Computed values

When NiRhIrPt [P4mm, tetragonal] is calculated with DFT (r2SCAN), the volume is 13.5 Å³/atom. We ran DFT (r2SCAN) on La<sub>3</sub>RuTl [P6<sub>3</sub>/m, hexagonal] and found that its volume is 30.4 Å³/atom. In the lab, UO3 (Pm-3m) shows a volume of 18.06 Å³/atom (diffraction). When UO3 [Pm-3m] is calculated with DFT (r2SCAN), the volume is 17.7 Å³/atom. We ran DFT (r2SCAN) on CaCd<sub>2</sub>O<sub>3</sub> [Cmcm, orthorhombic] and found that its volume is 15.6 Å³/atom. When KB2SbO6 (Cc) is measured, the volume is 12.15 Å³/atom (293 K, diffraction). When KB2SbO6 [R-3] is calculated with DFT (r2SCAN), the volume is 12.6 Å³/atom. When MgNbH<sub>4</sub> [P4/mmm, tetragonal] is calculated with DFT (r2SCAN), the volume is 8.1 Å³/atom. Experiment gives LaCuSi (P63/mmc) a volume of 21.41 Å³/atom (diffraction). We ran DFT (PBEsol) on LaCuSi [P63/mmc] and found that its volume is 20.7 Å³/atom. When infinite-layer SrCuO<sub>2</sub> [P4/mmm, tetragonal] is calculated with DFT (r2SCAN), the volume is 13.2 Å³/atom. When CsLiHgSe<sub>2</sub> [I-4m2, tetragonal] is calculated with hybrid DFT (HSE06), the volume is 29.0 Å³/atom. We ran rev-vdW-DF2 on Cu2Sb2SeSTe2 [P2/m] and found that its volume is 25.2 Å³/atom. Experimentally, Ga3PO7 (R3m) has a volume of 10.98 Å³/atom (293 K, diffraction). We ran AM05 on Ga<sub>3</sub>PO<sub>7</sub> [R3m, rhombohedral] and found that its volume is 11.2 Å³/atom. We ran DFT (r2SCAN) on CuSi [Immm, orthorhombic] (at 2.5 GPa) and found that its volume is 13.6 Å³/atom.